DFT (r2SCAN) run on monoclinic Sr9Te2Se (C2/m, No. 12) (remark: without LO-TO splitting) finished: highest optical phonon frequency at Γ = 126 cm^-1
DFT (LDA) run on rhombohedral ordered Si0.5Ge0.5 (R-3m, No. 166) (remark: without LO-TO splitting) finished: highest optical phonon frequency at Γ = 494 cm^-1; vs lab value: Si0.5Ge0.5 (diamond-type random alloy, Fd-3m): highest zone-centre phonon 490 cm⁻¹ (film, 300 K, Raman scattering)
hybrid DFT (HSE06) run on tetragonal MgTaCo6 (P4/mmm, No. 123) (remark: doubtful: the run may have ended in a false, metastable or unconverged electronic or spin state; without LO-TO splitting) finished: highest optical phonon frequency at Γ = 345 cm^-1
DFT (r2SCAN) run on orthorhombic Cu2GeTeS2 (Imm2, No. 44) (remark: without LO-TO splitting) finished: highest optical phonon frequency at Γ = 369 cm^-1